formula	unit cell volume (measured)
LuFe2O4 (R-3m, hexagonal axes, Z = 3, diffraction)	259.2 Å³, or 12.34 Å³ per atom
Rb2FeF5 (Pnma, 32 atoms per cell, diffraction)	527.5 Å³, or 16.48 Å³ per atom
FeSO4 (Pnma, 24 atoms per cell, 293 K, diffraction)	283.4 Å³, or 11.81 Å³ per atom
MnH2Cl2O (Pnma, Z = 4, 298 K, diffraction)	384.4 Å³, or 16.02 Å³ per atom
MgYb2S4 (spinel, Fd-3m, 56 atoms per cell)	1315 Å³, or 23.49 Å³ per atom
KNiF3 (cubic perovskite, Pm-3m, 5 atoms per cell, X-ray diffraction)	64.58 Å³, or 12.92 Å³ per atom
VB (Cmcm, 8 atoms per cell, 295 K, diffraction)	73.28 Å³, or 9.16 Å³ per atom
In2Mn2O7 (cubic pyrochlore, Fd-3m, 88 atoms per cell, 300 K, powder XRD)	915.9 Å³, or 10.41 Å³ per atom
Sn (I41/amd, 4 atoms per cell, 298 K, diffraction)	108.2 Å³, or 27.05 Å³ per atom
Nd (α, La type, P63/mmc, 4 atoms per cell, 298 K)	136.7 Å³, or 34.18 Å³ per atom
LuMn2Ge2 (I4/mmm, Z = 2, 300 K)	167.7 Å³, or 16.77 Å³ per atom
Zr3SnC2 (P63/mmc, Z = 2)	194.4 Å³, or 16.20 Å³ per atom